We ran r2SCAN+rVV10 on CaLa5P6 (C2/m) and found that its ΔHf is -1.7 eV/atom.

When a vacancy on the O sublattice in orthorhombic K2CdO2 (Pbcn, #60) is calculated with DD-RSH-CAM (remark: further charges may be stable), the ε(2+/1+) − Ev is 2.09 eV, the Ec − ε(2+/1+) is 2.25 eV, the ε(1+/0) − Ev is 2.90 eV and the Ec − ε(1+/0) is 1.43 eV.

We ran r2SCAN+rVV10 on C10H15N3O8 (P1) and found that its volume per atom is 8 Å³ per atom. As measured, it has a volume of 8.78 Å³/atom (291 K, diffraction).

When orthorhombic Ba4GaSbO8 (Cmmm, #65) is calculated with r2SCAN meta-GGA, the elastic stiffness constant C44 is 40.7 GPa, the elastic stiffness constant C55 is 45.0 GPa and the elastic stiffness constant C66 is 40.1 GPa.